DFT results

compound, space group, case, theory, remark, highest phonon wavenumber at q = 0 (without LO–TO splitting) [cm^-1], experimental value
orthorhombic B4P3As, "Amm2, orthorhombic", -, GFN1-xTB (tight binding), without LO-TO splitting, 762, -
double perovskite LiLa2NbO6, -, strained +1.5% in shear between [001] and [010], r2SCAN, without LO-TO splitting, 717, -
trigonal InSiCN, "P3m1, trigonal", -, r2SCAN, without LO-TO splitting, 819, -
CaOsFeP2, I-4m2, -, MACE-MPA-0 (machine-learned potential), without LO-TO splitting, 333, -
trigonal Y3Zn2Ga, "P-3m1, trigonal", -, HSEsol, without LO-TO splitting, 176, -
tetragonal SrCuO2, -, -, HSEsol, without LO-TO splitting, 537, "SrCuO2 (Cmcm): highest zone-centre phonon = 580 cm⁻¹ (single crystal, polarized far-infrared reflectivity fit)"
rhombohedral Mg4SnSe2Te3, "R3m, rhombohedral", ε_biax = -1% in the (0001) plane, PET-OMat-S (machine-learned potential), without LO-TO splitting, 283, -
BaCa2Bi2O7, I4/mmm, -, r2SCAN, has imaginary modes; without LO-TO splitting, 499, -
tetragonal AgZn2GaSe4, "I-42m, tetragonal", -, PBEsol, without LO-TO splitting, 247, -
cubic WRe4Al, "F-43m, cubic", -, r2SCAN, without LO-TO splitting, 294, -
orthorhombic Sr2HfS4, "Pbam, orthorhombic", -, PBEsol, without LO-TO splitting, 330, -
β-GaSe, P63/mmc, +1.5% uniaxial strain along [1-100], PET-OMat-S+D3(BJ) (machine-learned potential), without LO-TO splitting, 297, "unstrained GaSe (hexagonal layered (beta), P63/mmc): highest zone-centre phonon = 306.4 cm⁻¹ (single crystal, Raman scattering)"